DFT results

According to r2SCAN shifted to the HSE06 gap, Cr$_{3}$KS$_{5}$ in C2/m, monoclinic has a computed offset of the absorption onset above the band gap of 0.40 eV, an E$_{onset}$ (direct absorption, α = 10/μm) of 2.63 eV, a direct absorption coefficient at 589 nm of 0.00 per μm and an ideal PCE at 0.5 μm absorber thickness (direct transitions only) of 11.0 %.
At the r2SCAN meta-GGA level, GaHgS$_{2}$ in I4/mcm, tetragonal (remark: doubtful: two programs disagree under PBEsol) shows a volume per atom of 22.7 Å3/atom.
As measured, CuS2 (Pa-3) has a density of 4.24 g/cm³ (pyrite type). According to r2SCAN+rVV10, pyrite-type copper disulfide has a mass density of 4.44 g/cc, a signed distance to the hull of all other phases (positive above) of -20 meV per atom, a cohesive energy per atom of 3.64 eV/atom and a density of states at the Fermi energy of 0.48 per eV per atom.
According to GAM, InCs$_{2}$F$_{5}$ in P4/mmm, tetragonal (-1.5% isotropic strain within the (001) plane) has a volume per atom of 24.3 Å3/atom.
At the r2SCAN+rVV10 level, C$_{14}$H$_{14}$B$_{2}$N$_{2}$NiO$_{8}$S$_{4}$ in P$\bar{1}$, triclinic shows an average net Bader charge per S atom of -0.14 e.
According to r2SCAN+D3(BJ), Ta6TeS3 in Amm2 has a mean bond length at the S site for 5-fold coordination of 2.565 angstrom.
In experiments on unstrained SiO2 (P42/mnm), the optical gap is 8.75 eV (single crystal, 290 K, optical absorption threshold). According to HSE06 hybrid DFT, low quartz (silica) (sheared by +1.5% between the [0001] and [11$\bar{2}$0] axes) has a computed min. direct gap of 8.012 eV, a strain energy of 0.459 meV per atom and a τ of 0.810 GPa.
At the DFT (PBEsol) level, Bi$_{2}$ScAg$_{2}$Li in C2/m, monoclinic shows a b of 4.556 angstrom, a lattice parameter c of 7.196 angstrom, a mass density of 8.791 g/cc, an avg. NN distance r$_{NN}$ of 2.857 angstrom, a mean bond length at the Li site for 7-fold coordination of 2.852 angstrom and a mean bond length at the Ag site for 7-fold coordination of 2.850 angstrom.